DFT results

According to PBEsol+DMFT at 600 K, paramagnetic, cubic perovskite SrRuO<sub>3</sub> (double counting: following, bands: pbesol, kelvin: 600) has an E<sub>g</sub> (DMFT, paramagnetic) of 0.0 eV, a mass enhancement m*/m from DFT+DMFT of 2.30, a Sommerfeld coefficient γ per formula unit from DMFT of 39.0 mJ/(mol K²), a largest long-lived local moment along one axis in paramagnetic DMFT of 1.07 Bohr magnetons and a largest single-axis instantaneous local moment from dynamical mean-field theory of 1.79 Bohr magnetons. As measured, SrRuO3 (Pnma) has a Sommerfeld coefficient of 30 mJ/(mol K²) (from 1 to 7 K, by relaxation calorimetry, on a polycrystal). As measured, SrRuO3 (phase not stated) has a band gap of 0 eV (metallic, no gap). At the PBEsol+DMFT level, YCoGa5 in P4/mmm shows a γ of 4.795 mJ/(mol K²). Experimentally, YCoGa5 (P4/mmm) has a Sommerfeld coefficient of 6.643 mJ/(mol K²) (from the heat capacity, on a single crystal). At the r2SCAN+DMFT at 600 K with a fixed double counting level, lanthanum nickel arsenide (LaNiAs<sub>2</sub>) in P4/nmm (double counting: fixed, bands: r2scan, kelvin: 600) shows a magnetic-ion PDOS normalized to the total DOS at the poorer DMFT gap edge (0 when the gap is absent or determined by a wide band) of 0.00 % and an electronic heat capacity coefficient by DMFT of 9.04 mJ/(mol K²). At the r2SCAN level, Au<sub>5</sub>Sn with 2/4 substitution of Sn atoms by Zn shows an excess volume relative to the pure elements of -2.23 %, a formation energy (E<sub>form</sub>) of -0.0496 eV/atom and an E<sub>hull</sub> (compound itself excluded from the hull) of 0.033 eV/atom. At the r2SCAN+DMFT at 600 K with a fixed double counting, paramagnetic level, 2H-NbSe<sub>2</sub> in P6<sub>3</sub>/mmc shows an E<sub>g</sub> (DMFT, paramagnetic) of 0.0 eV, a mass enhancement m*/m from DFT+DMFT of 1.21, a Sommerfeld coefficient γ per formula unit from DMFT of 8.4 mJ/(mol K²), a largest single-axis instantaneous local moment from dynamical mean-field theory of 1.68 Bohr magnetons and a largest long-lived local moment along one axis in paramagnetic DMFT of 0.30 Bohr magnetons. In the lab, NbSe2 (P63/mmc) shows a band gap of 0 eV (a metal, no gap) and a Sommerfeld coefficient of 18.51 mJ/(mol K²) (2H). According to r2SCAN, Ba<sub>3</sub>Te<sub>2</sub>O<sub>9</sub> in R-3c has a vibrational entropy at 50 K of 43 J/(mol K), a vibrational entropy at 100 K of 116 J/(mol K), a vibrational entropy at 200 K of 244 J/(mol K), a vibrational entropy at 298 K of 344 J/(mol K), a vibrational entropy at 600 K of 559 J/(mol K) and a vibrational entropy at 1000 K of 729 J/(mol K). According to r2SCAN, manganese nickel silicide (MnNi<sub>12</sub>Si<sub>3</sub>) in P4/mmm has an E_above_hull of 14 meV per atom, a cohesive energy of 4.93 eV per atom, a Fermi-level density of states of 0.61 per eV per atom, a bare electronic specific heat coefficient γ of 23.2 mJ/(mol K²) and a mass per unit volume of 8.25 g/cm^3. At the r2SCAN level, MoRu6Al5 in Immm shows an E_above_hull of 0.0 meV per atom, a cohesive energy of 5.78 eV per atom, a Fermi-level density of states of 0.38 per eV per atom, a bare electronic specific heat coefficient γ of 10.9 mJ/(mol K²) and a mass per unit volume of 8.57 g/cm^3. According to r2SCAN, LaTa2Co9 in R-3m has an E_above_hull of 105 meV per atom, a cohesive energy of 5.17 eV per atom, a Fermi-level density of states of 0.94 per eV per atom, a bare electronic specific heat coefficient γ of 26.5 mJ/(mol K²), a mass per unit volume of 10.62 g/cm^3 and a formation energy with SOC of 0.020 eV per atom. According to r2SCAN, vanadium chromium zinc carbide (V<sub>4</sub>Cr<sub>2</sub>Zn<sub>3</sub>C<sub>3</sub>) in C2/c has an E_above_hull of 132 meV per atom, a cohesive energy of 4.70 eV per atom, a Fermi-level density of states of 0.33 per eV per atom, a bare electronic specific heat coefficient γ of 9.5 mJ/(mol K²) and a mass per unit volume of 6.35 g/cm^3. At the r2SCAN level, iron nickel nitride (Fe<sub>3</sub>Ni<sub>2</sub>N) in P4<sub>1</sub>32 shows an E_above_hull of 48 meV per atom, a cohesive energy of 4.75 eV per atom, a Fermi-level density of states of 0.82 per eV per atom, a bare electronic specific heat coefficient γ of 11.64 mJ/(mol K²) and a mass per unit volume of 8.10 g/cm^3. At the r2SCAN level, the Mn-Ir compound MnIr<sub>7</sub> in Fm-3m shows an E_above_hull of 0.0 meV per atom, a cohesive energy of 6.78 eV per atom, a Fermi-level density of states of 0.73 per eV per atom, a bare electronic specific heat coefficient γ of 13.76 mJ/(mol K²), a mass per unit volume of 20.61 g/cm^3 and a formation energy with SOC of -0.152 eV per atom.